orthorhombic CaCl2 (Pnnm): theory against experiment

### Density
| source | value | notes |
|---|---|---|
| r2SCAN | 2.19 g/cm³ | calculated |
| PBE | 2.111 g/cm³ | calculated |
| HSE06 | 2.14 g/cm³ | calculated |
| r2SCAN+rVV10 | 2.24 g/cm³ | calculated |
| PBEsol | 2.249 g/cm³ | calculated |
| measured | 2.1 g/cm³ | 298 K |

### Volume
| source | value | notes |
|---|---|---|
| r2SCAN | 28.08 Å³/atom | calculated |
| PET-OMATPES (a learned potential that was trained on r2SCAN), at its own relaxed structure and not DFT's | 28.16 Å³/atom | calculated |
| r2SCAN0 | 28.09 Å³/atom | calculated |
| r2SCAN+D3 | 27.41 Å³/atom | calculated |
| vdW-DF3-opt2 | 27.16 Å³/atom | calculated |
| optB88-vdW | 27.51 Å³/atom | calculated |
| PBE | 29.07 Å³/atom | calculated |
| PBEsol | 27.31 Å³/atom | calculated |
| SCAN | 27.56 Å³/atom | calculated |
| HSE06 | 28.77 Å³/atom | calculated |
| LDA | 25.63 Å³/atom | calculated |
| PBE0 | 28.75 Å³/atom | calculated |
| BEEF-vdW | 29.53 Å³/atom | calculated |
| revTPSS | 28.72 Å³/atom | calculated |
| measured | 28.09 Å³/atom | diffraction |

### Entropy at 300 K
| source | value | notes |
|---|---|---|
| PBEsol | 111.7 J/(K mol CaCl2) | calculated |
| r2SCAN | 108.4 J/(K mol CaCl2) | calculated |
| measured | 108.4 J/(mol K) | standard entropy, 298 K |